Formula	Space group	Case	Theory	Remark	Result	measured
Ti5Co6Zn	Immm	-	DFT (r2SCAN)	-	lowest optical phonon at the zone centre (negative if imaginary) 131.2 cm⁻¹	-
rhombohedral CdZn₄S₄Te	R3m, no. 160	-	Stillinger-Weber (force field)	-	lowest optical phonon at the zone centre (negative if imaginary) 45.07 cm⁻¹	-
cubic CoAl	P2₁3, no. 198	-	EAM (force field)	-	lowest optical phonon at the zone centre (negative if imaginary) 66.87 cm⁻¹	-
tetragonal AgAlSe₂	P-4m2, no. 115	-1.5% biaxial strain in the (001) plane	DFT (PBEsol)	-	lowest optical phonon at the zone centre (negative if imaginary) 43.44 cm⁻¹; mean lattice thermal conductivity at 300 K 1.480 W/(m K); lattice thermal conductivity across the c axis at 300 K 1.707 W/(m K); lattice thermal conductivity along the c axis at 300 K 1.028 W/(m K); mean lattice thermal conductivity at 300 K with a single isotope of each element 1.487 W/(m K)	-
CdZnSe2	Pmc21	-	DFT (r2SCAN)	-	lowest optical phonon at the zone centre (negative if imaginary) 37.19 cm⁻¹; mean lattice thermal conductivity at 300 K 6.073 W/(m K); mean lattice thermal conductivity at 300 K with a single isotope of each element 6.202 W/(m K)	-
CsYHgF6	P312	+2% uniaxial strain along [0001]	DFT (r2SCAN)	-	lowest optical phonon at the zone centre (negative if imaginary) 50.56 cm⁻¹; mean electronic relative permittivity 2.071; long-wavelength refractive index (mean over directions) 1.439; birefringence (extraordinary less ordinary index) -0.069	-
orthorhombic Ca₂PbSb₂	Immm, no. 71	-	DFT-LDA	-	lowest optical phonon at the zone centre (negative if imaginary) 54.08 cm⁻¹	-
hexagonal MoP	-	-	rVV10	-	lowest optical phonon at the zone centre (negative if imaginary) 381.9 cm⁻¹	-
tetragonal V₂Si	I4/mcm, no. 140	on the lattice of Mo2Si	DFT (r2SCAN)	-	lowest optical phonon at the zone centre (negative if imaginary) 117.8 cm⁻¹	-
rhombohedral LiLaAg₂	R-3m, no. 166	-	hybrid DFT (HSE06)	-	lowest optical phonon at the zone centre (negative if imaginary) 91.03 cm⁻¹	-
tetragonal Y₂CuGa	P4/mmm, no. 123	-	MACE-MPA-0 (machine-learned potential)	-	lowest optical phonon at the zone centre (negative if imaginary) 96.52 cm⁻¹	-
monoclinic CdSnO₃	P2₁/m, no. 11	-	WC	-	lowest optical phonon at the zone centre (negative if imaginary) 52.06 cm⁻¹	-
tetragonal Ta₂MoRh	P4/mmm, no. 123	-	hybrid DFT (HSE06)	doubtful: differences from other cells or methods may come from unequal k-meshes, smearings or other settings	lowest optical phonon at the zone centre (negative if imaginary) 102.7 cm⁻¹	-
tetragonal BaZnGa₂Mg	I-4m2, no. 119	-	DFT (PBEsol)	-	lowest optical phonon at the zone centre (negative if imaginary) 83.30 cm⁻¹; resistivity from phonons at 300 K (in the basal plane) 24.77 μΩ cm; resistivity from phonons at 300 K (along c) 17.21 μΩ cm; electron-phonon coupling constant λ 0.421; electrons' mean free path at 300 K 7.770 nm	-
ZrTe	P-6m2	-1.5% uniaxial strain along [11-20]	DFT (PBEsol)	-	lowest optical phonon at the zone centre (negative if imaginary) 207.8 cm⁻¹	-
orthorhombic Ti₂Rh₂Co₃Ni	Fmmm, no. 69	-1.2% uniaxial strain along [001]	DFT (PBEsol)	-	lowest optical phonon at the zone centre (negative if imaginary) 112.8 cm⁻¹	-
orthorhombic ZrMoSe₄	Pmmn, no. 59	-	rVV10	-	lowest optical phonon at the zone centre (negative if imaginary) 16.06 cm⁻¹	-
InAl4P5	Imm2	+2.25% shear strain between [100] and [001]	DFT (r2SCAN)	-	lowest optical phonon at the zone centre (negative if imaginary) 77.65 cm⁻¹; mean electronic relative permittivity 7.735; long-wavelength refractive index (mean over directions) 2.781	-
cubic Ca₆ZrSe₈	Fm-3m, no. 225	-1.5% biaxial strain in the (001) plane	DFT (PBEsol)	-	lowest optical phonon at the zone centre (negative if imaginary) 70.81 cm⁻¹	-
tetragonal LaPt₄Zn₂	I4/mmm, no. 139	-	PET-OMat-S (machine-learned potential)	-	lowest optical phonon at the zone centre (negative if imaginary) 41.93 cm⁻¹	-
tetragonal MnFeAl₂	P4/mmm, no. 123	+2% biaxial strain in the (100) plane	hybrid DFT (HSE06)	-	lowest optical phonon at the zone centre (negative if imaginary) 148.2 cm⁻¹	-
orthorhombic B₃AlSb₃As	Amm2, no. 38	at 1.5 GPa	SevenNet-l3i5 (machine-learned potential)	-	lowest optical phonon at the zone centre (negative if imaginary) 79.08 cm⁻¹	-
hexagonal ZrS₂	P6₃mc, no. 186	-	PET-OMat-S+D3(BJ) (machine-learned potential)	-	lowest optical phonon at the zone centre (negative if imaginary) 29.68 cm⁻¹	-
ZnSnPAs	R3m	-	DFT (PBEsol)	-	lowest optical phonon at the zone centre (negative if imaginary) 52.63 cm⁻¹; mean lattice thermal conductivity at 300 K 19.83 W/(m K); lattice thermal conductivity across the c axis at 300 K 24.59 W/(m K); lattice thermal conductivity along the c axis at 300 K 10.31 W/(m K); mean lattice thermal conductivity at 300 K with a single isotope of each element 20.93 W/(m K)	ZnSnPAs (alloy, I-42d): thermal conductivity 2.3 W/(m K) (300 K, flash thermal diffusivity)
rhombohedral Cd₅S₄Te	R3m, no. 160	-	DFT (PBEsol)	-	lowest optical phonon at the zone centre (negative if imaginary) 22.02 cm⁻¹	-
cubic Ta₂WMo	Fm-3m, no. 225	-	DFT (r2SCAN)	-	lowest optical phonon at the zone centre (negative if imaginary) 169.2 cm⁻¹	-
rhombohedral Mg₂Hg₂ZnS₅	R3m, no. 160	-2.25% biaxial strain in the (11-20) plane	hybrid DFT (HSE06)	-	lowest optical phonon at the zone centre (negative if imaginary) 22.17 cm⁻¹	-
delafossite AgAlO₂	R-3m, no. 166	-0.8% biaxial strain in the (0001) plane	DFT (PBEsol)	-	lowest optical phonon at the zone centre (negative if imaginary) 97.03 cm⁻¹; mean lattice thermal conductivity at 300 K 49.33 W/(m K); lattice thermal conductivity across the c axis at 300 K 53.73 W/(m K); lattice thermal conductivity along the c axis at 300 K 40.54 W/(m K); mean lattice thermal conductivity at 300 K with a single isotope of each element 49.95 W/(m K)	-
SrNiSi	P4/nmm	+0.5% biaxial strain in the (001) plane	CHGNet 0.3.0 (machine-learned potential)	doubtful: it relaxed to a cell whose proportions differ from the given one's by over 8%	lowest optical phonon at the zone centre (negative if imaginary) -103.9 cm⁻¹	-
AgSbF6	R-3	at 12 GPa	HISS	-	lowest optical phonon at the zone centre (negative if imaginary) 78.28 cm⁻¹	-
BaMgAu2Si2	P-3m1	-	DFT (PBEsol)	-	lowest optical phonon at the zone centre (negative if imaginary) 60.22 cm⁻¹; resistivity from phonons at 300 K (in the basal plane) 31.83 μΩ cm; electron-phonon coupling constant λ 0.913; electrons' mean free path at 300 K 5.015 nm	-
tetragonal Be₂Zn₃S₄Se	I-4m2, no. 119	+1.2% shear strain between [100] and [001]	DFT (PBEsol)	-	lowest optical phonon at the zone centre (negative if imaginary) 72.01 cm⁻¹; mean electronic relative permittivity 5.968; long-wavelength refractive index (mean over directions) 2.443	-